Simulation summary

Compound	Symmetry	Case	Method	Remark	Result	measured
RuTa₃S₈	Imm2	-	r2SCAN+rVV10	-	Vzz(Ru) -2.68 ×10²¹ V/m²; ηQ(Ru) 0.56; Ru quadrupolar coupling constant CQ (absolute value) 29.8 MHz; highest ν_NQR(Ru) 8.48 MHz	-
BeHg₃Te₂S₂	Amm2	-	PET-OMat-S (machine-learned potential)	-	maximum zone-centre vibrational frequency of the computational cell 417.1 1/cm	-
Al₂TeSe₂	I4₁md	vacant Se site (Va_Se)	HSE06 hybrid DFT	-	(2+/0) CTL above the VBM 1.01 eV; (2+/0) CTL below the CBM 2.28 eV; (0/-) CTL above the VBM 2.07 eV; (0/-) CTL below the CBM 1.22 eV; (-/2-) CTL above the VBM 2.53 eV; (-/2-) CTL below the CBM 0.75 eV	-
Mo	Im-3m	Sr substituting for Mo, 6.25% Sr	vdW-DF-cx	-	D(E) averaged from about 0.4 eV below to about 0.4 eV above EF 0.647 states/eV per atom	-
GaAl3N4	P3m1	+0.75% uniaxial strain along [0001]	DFT (PBEsol)	-	theoretical bandgap energy 3.20 eV	Al0.75Ga0.25N (alloy, wurtzite, P63mc): band gap 5.25 eV (film, 300 K, deep-UV photoluminescence)
Mg₃Ni₂₀B₆	Fm3̄m	-	r2SCAN meta-GGA	-	G 96 GPa; E-modulus 251 GPa	-
Cu₂AlBSe₄	I4̄	-	GW (G0W0 from r2SCAN)	-	QP weight at the VBM 0.73; QP renormalization factor Z_CBM 0.80	-
AuGaSe₂	I4̄2d	on the lattice of AgGaSe2	DFT (PBEsol)	without LO-TO splitting	ω_max(Γ) 230 1/cm	-
amorphous Si82H18 at 2.341 g/cm³	-	-	r2SCAN+rVV10	a learned potential made the glass; this method failed its lab check; its conductivities tend to be low	kAF (T = 100 K) 0.396 W/(m·K); kAF (T = 150 K) 0.510 W/(m·K); kAF (T = 200 K) 0.578 W/(m·K); kAF (T = 250 K) 0.620 W/(m·K); kAF (T = 400 K) 0.678 W/(m·K); kAF (T = 500 K) 0.693 W/(m·K)	-
CuAsS	Pbcn	-	DFT (PBEsol)	-	ΔEf -0.19 eV atom⁻¹	CuAsS (Pnma): formation enthalpy -64.11 kJ/mol, or -0.2215 eV/atom (298 K, EMF with Cu+ solid electrolyte)
Cu₂MoSe₄	P4̄2m	vacant Se site (Va_Se)	HSE06 hybrid DFT	-	(+/0) CTL above the VBM 0.15 eV; (+/0) CTL below the CBM 1.21 eV	-
half-Heusler TiRhSb	F4̄3m	-	r2SCAN meta-GGA	-	thermal expansion contribution to the band gap temperature coefficient at 300 K -0.02 meV/K; thermal-expansion term of the zero-point band-gap renormalisation -2 meV; band gap shift at 300 K due to zero-point and thermal lattice expansion -5 meV	-